La2Mn2O3Se2 (I4/mmm): calculated and measured properties

### Lattice constant a
| source | value | notes |
|---|---|---|
| expt. | 4.139 Å | powder, 295 K, combined X-ray and neutron Rietveld refinement |
| expt. | 4.141 Å | powder, 295 K, X-ray Rietveld refinement |
| expt. | 4.129 Å | powder, 12 K, combined X-ray/neutron Rietveld refinement |
| HSE | 4.119 Å | calculated |
| r²SCAN | 4.11 Å | calculated |

### Band gap
| source | value | notes |
|---|---|---|
| expt. | 1.56 eV | optical gap, single crystal, dark exciton |
| expt. | 1.38 eV | optical gap, powder, absorption onset |
| MS2 | 1.06 eV | calculated |
| M06-2X | 5.86 eV | calculated |
| GGA-PBE | 0.46 eV | calculated |
| r²SCAN+rVV10 | 1.23 eV | calculated |
| PBE+U | 1.92 eV | calculated |
| optB86b-vdW | 0.43 eV | calculated |
| HSE | 2.54 eV | calculated |
| LAK | 1.54 eV | calculated |
| r²SCAN | 1.31 eV | calculated |
| TASK | 2.35 eV | calculated |
| LDA | 0.53 eV | calculated |
| PBEsol+DMFT | 3.17 eV | calculated |
| WC | 0.49 eV | calculated |

### Néel temperature
| source | value | notes |
|---|---|---|
| expt. | 168.1 K | by neutron diffraction, on a powder |
| r²SCAN | 158 K | calculated |

### Lattice constant c
| source | value | notes |
|---|---|---|
| expt. | 18.859 Å | powder, 295 K, X-ray Rietveld refinement |
| r²SCAN | 19.15 Å | calculated |
| HSE | 19.16 Å | calculated |